DFT results

compound & space group & system & method & remark & result & experimental value \\
\hline
WO3 (tungstia) & No. 14 & point defect H_O, site 4e at 0.04 0.54 0.28, in the growth that favours it most & r2SCAN with HSE06 band edges & further charges may be stable & defect formation energy of the 0 charge state for EF at the valence band edge 2.35 eV & - \\
Ni4Ta2O9 & No. 165 & - & r2SCAN+U & - & modulus of elasticity in shear 77 GPa; Young's modulus 204 GPa & - \\
Ho3PON4 & No. 140 & (112) face, terminated by a half-occupied layer of P2O2, with N beneath, from the bulk band edges & r²SCAN & 4f levels left out & E_vac − E_VBM 4.41 eV & - \\
La8Ir5Pt & No. 82 & - & r²SCAN & - & La–Ir nearest-neighbor distance 2.84 Å; La–Pt nearest-neighbor distance 2.94 Å & - \\
As4Te3 & No. 166 & - & r2SCAN+rVV10 & - & width of the hyperbolic region 0.00 eV; mean interband ε″ (800–2500 nm) 73 & - \\
ZrMn5Al & No. 62 & - & r²SCAN & - & average partial charge on zirconium by Bader partitioning 1.35 e; average partial charge on manganese by Bader partitioning -0.38 e; average partial charge on aluminum by Bader partitioning 0.57 e & - \\
Y4Rh2Co2BC & No. 139 & -0.5% uniaxial strain along [001] & r²SCAN & - & electronic DOS in a window of about ±0.2 eV centered on the Fermi energy 0.353 states/eV per atom; near-EF spin polarization -14.71 %; maximum local spin moment 0.997 μ_B & - \\
InGaO3 & No. 148 & free holes & HSE06+SOC & - & (S²σ/τ)_max at room temperature 32 ×10¹⁰ W/(m K² s); (S²σ/τ)_max at T = 600 K 48 ×10¹⁰ W/(m K² s); (S²σ/τ)_max at T = 900 K 53 ×10¹⁰ W/(m K² s) & - \\
Fe3PtPdNi7 & No. 69 & Fmmm order with 100% unlike pairs & PET-OMat-S (machine-learned potential) & - & bulk modulus K 156 GPa & - \\
trigonal CaMg2N2(0001)/chalcopyrite AgGaTe2(101) & - & - & r2SCAN+rVV10 with HSE06 band edges & - & VBO (CaMg2N2 − AgGaTe2) 0.17 eV; CBO (CaMg2N2 − AgGaTe2) 2.42 eV & - \\
Sr3Ca5As4 & C2 & +3.38% shear strain between [010] and [001] & r²SCAN & - & lowest Γ-point phonon frequency excluding acoustic modes (imaginary reported as negative) 37.87 1/cm & - \\
PtS2 (platinum disulphide) & No. 166 & free holes & r2SCAN+SOC & The undoped crystal's own electrons and holes change the coefficient by 10 μV/K or more up to 10¹⁸ per cm³ at 900 K, and the second set's often at heavier doping and lower temperature too. Those values hang on the gap, and on giving electrons and holes the same relaxation time. r2SCAN usually makes a gap too narrow. HSE06 gives these bands a gap of 1.77 eV & (S²σ/τ)_max at room temperature 40 ×10¹⁰ W/(m K² s); (S²σ/τ)_max at T = 600 K 71 ×10¹⁰ W/(m K² s); (S²σ/τ)_max at T = 900 K 89 ×10¹⁰ W/(m K² s) & - \\
CoAs2 (cobalt diarsenide) & No. 58 & - & r²SCAN & - & N_3d(EF) of Co in states/(eV·Co atom) 0.48; N_4s(EF) of As in states/(eV·As atom) 0.015; N_4p(EF) of As in states/(eV·As atom) 0.16 & - \\
AlOCl on SnSb2Te4 & - & - & HSE06 with r2SCAN's spin-orbit shift & - & theoretical bandgap of SnSb2Te4 0.585 eV; theoretical bandgap of AlOCl 7.51 eV & - \\
Sr4Te3 & No. 166 & - & r2SCAN+rVV10 & - & single-crystal elastic constant C11 47.9 GPa; single-crystal elastic constant C12 17.9 GPa; single-crystal elastic constant C13 17.5 GPa; single-crystal elastic constant C33 51.7 GPa; single-crystal elastic constant C44 15.4 GPa; single-crystal elastic constant C14 -1.7 GPa & - \\
K6CaI8 & Fm-3m & - & r2SCAN+rVV10 & - & modulus of elasticity in shear 6.5 GPa; Young's modulus 16.6 GPa; Poisson's coefficient ν 0.27; ρ 3.18 g/cm^3; bulk modulus B 12.0 GPa; elastic anisotropy (universal index) 1.7 & - \\
CsAlBr4 (cesium aluminum bromide) & No. 62 & free holes & HSE06+SOC & - & S at carrier concentration 1e+18 cm⁻³ and T = 300 K 658 μV K⁻¹; S at carrier concentration 1e+19 cm⁻³ and T = 300 K 460 μV K⁻¹; S at carrier concentration 1e+20 cm⁻³ and T = 300 K 264 μV K⁻¹; S at carrier concentration 1e+21 cm⁻³ and T = 300 K 89 μV K⁻¹ & - \\
C16H14CaN2O4 & C2/c & (110) surface, ending in half a plane of H over H & r2SCAN+rVV10 & - & theoretical Eg(surface) 2.96 eV & - \\
K2AlF5·H2O & No. 63 & point defect Va_F, site 8e at 0.2 0 0, in the growth that favours it most & r2SCAN with HSE06 band edges & - & formation energy with the Fermi level at midgap 1.45 eV & - \\
BaCu2O2 & No. 141 & - & derived from a search for surface states (r2SCAN) & - & surface-to-bulk band gap ratio (semilocal DFT) 83 % & - \\
HfZrNbN2 & No. 160 & - & r²SCAN & - & electronic DOS in a window of about ±0.4 eV centered on the Fermi energy 0.342 states/eV per atom & - \\
SbAsSe3 & Pnma & - & r2SCAN+rVV10 & - & bulk/shear modulus ratio 1.90; longitudinal sound velocity vL 3.12 km/s; S-wave velocity VS 1.73 km/s; mean acoustic wave velocity 1.93 km/s; Debye temperature 194 K; amorphous limit of the lattice thermal conductivity 0.42 W/m·K & - \\
KNaSe & Pnma & - & HSE06 & - & theoretical direct band gap 3.00 eV; theoretical band gap with SOC 2.90 eV & - \\
CuCo2F6 & No. 136 & - & HSE06 & - & theoretical bandgap energy 3.11 eV & - \\
AgBi3O2(PO4)2 & No. 1 & point defect F_O, site 1a at 0.82 0.35 0.01, in equilibrium with the phases into which the crystal would decompose & r2SCAN with HSE06 band edges & - & defect formation energy of the +1 charge state for EF at the valence band edge -0.90 eV; defect formation energy of the 0 charge state for EF at the valence band edge 1.82 eV; defect formation energy of the -1 charge state for EF at the valence band edge 5.07 eV & - \\
NaIrS2 & R-3m & interstitial H & r2SCAN+rVV10, against HSE06's band edges & - & donor ionization energy 1.31 eV; acceptor CTL w.r.t. VBM 1.04 eV; depth of the deepest CTL from the closest band edge 1.04 eV & - \\
C3H6BrLiN2 & No. 14 & - & r2SCAN+rVV10 & - & average partial charge on lithium by Bader partitioning 0.90 e; average partial charge on carbon by Bader partitioning 0.79 e; average partial charge on nitrogen by Bader partitioning -1.39 e; average partial charge on hydrogen by Bader partitioning 0.06 e; average partial charge on bromine by Bader partitioning -0.86 e & - \\
TaPdCu & No. 187 & - & r²SCAN & - & per-atom electron population of the occupied Ta(5d) states 4.1; mean energy of the filled tantalum 5d states measured from the Fermi level -2.36 eV; per-atom electron population of the occupied Pd(4d) states 9.2; mean energy of the filled palladium 4d states measured from the Fermi level -3.65 eV; per-atom electron population of the occupied Cu(3d) states 9.7; mean energy of the filled copper 3d states measured from the Fermi level -3.01 eV & - \\
RbOsTeO6 & P312 & - & r²SCAN & - & Vzz at the O nucleus 9.26 ×10²¹ V/m²; (Vxx − Vyy)/Vzz at the O site 0.79; O quadrupolar coupling constant CQ (absolute value) 5.73 MHz; highest pure quadrupole resonance frequency of oxygen 1.57 MHz & - \\
BeAl2O4 & Pnma & on the r2SCAN structure & HISS & - & theoretical bandgap energy 9.63 eV & band gap = 9.0 eV (single crystal, 300 K, estimate from VUV reflection and luminescence excitation spectra) \\
Ba2LaWO6 & No. 14 & - & r2SCAN+U & - & mean atomic volume 16.1 A^3/atom & - \\
Hf2TiB6 & No. 191 & spin-orbit: if heavy & the bands' velocities (r2SCAN, with PBEsol's spin-orbit correction) & - & Drude plasma energy at the r2SCAN level, with any correction for the spin-orbit interaction 4.09 eV & - \\